C5H11NO2 (space group P21/c) by r2SCAN+D3(BJ)-ATM → atomic volume 8.3 A^3/atom [experiment: volume = 8.79 Å³/atom (100 K, diffraction)]
ordered Sn0.25Ge0.625Si0.125 (space group Pmm2) by r²SCAN → atomic volume 25.4 A^3/atom
CsNa2Si17 (space group Fd-3m) by r²SCAN → atomic volume 20.1 A^3/atom
La6RhIn3 (space group Pnnm) by r²SCAN → atomic volume 31.4 A^3/atom
Y2Cr2S5 (space group P-1) by r2SCAN+rVV10 → atomic volume 19.9 A^3/atom
PbAl4O7 (space group C2/c) by r²SCAN → atomic volume 13.2 A^3/atom
C21H14N2O2 (space group P-1) by r2SCAN+rVV10 → atomic volume 9.6 A^3/atom
TaPd5Au2 (space group I4/mmm) by r²SCAN → atomic volume 15.8 A^3/atom
cesium hexafluoronickelate(IV) (space group Fm-3m) by r2SCAN+U → atomic volume 19.6 A^3/atom
Zn17Al2 (space group R-3m) by r²SCAN → atomic volume 15.5 A^3/atom
Zr6CoBi2 (space group P-62m) by r²SCAN → atomic volume 22.1 A^3/atom
Zr3Ta6C7 (space group P-31m) by r²SCAN → atomic volume 12.9 A^3/atom